Computed values

Crystal & Symmetry & Functional & Result & expt. \\
\hline
WCrAl & P3m1 & r2SCAN meta-GGA & density of states at the Fermi energy including spin-orbit interaction 0.08 per eV per atom; cohesion energy calculated with SO coupling 4.90 eV atom⁻¹ & - \\
CrP4O12 & P-1 & r2SCAN+U & hull distance 73 meV atom⁻¹; mass per unit volume 2.69 g/cm³ & - \\
Tl₃ThNp₂Te₆ & #12 & r2SCAN+rVV10 & number of 6d electrons per neptunium atom in filled states 2.1; number of 5f electrons per neptunium atom in filled states 4.2; occupied Np 5f band centre relative to EF -1.93 eV; number of 5s electrons per tellurium atom in filled states 1.7; occupied Te 5s band centre relative to EF -12.03 eV; number of 5p electrons per tellurium atom in filled states 4.4 & - \\
Sb₃As & #25 & r2SCAN+rVV10 & imaginary part of the interband dielectric function at 3 eV 14; imaginary part of the interband dielectric function at 5 eV 5.1 & - \\
BaIn₆Bi₂ & #123 & r2SCAN+rVV10 & R(450 nm) 72 %; R(550 nm) 73 %; R(633 nm) 75 %; R(650 nm) 75 % & - \\
CsRbAu₂Te₂Se₄ & #5 & PBEsol+D3(BJ) & mean atomic volume 28.6 A^3/atom & - \\
Sc₂FeRh₅B₂ & #127 & DFT (PBEsol) & current-weighted average electron MFP ⟨ℓ⟩ at room temperature 7.1 nm; net majority-spin polarisation of the electric current 41 % & - \\
Cs₁₂NbIn₆As₉ & #2 & r2SCAN+rVV10 & mean atomic volume 36.4 A^3/atom & volume = 36.54 Å³/atom (293 K, diffraction) \\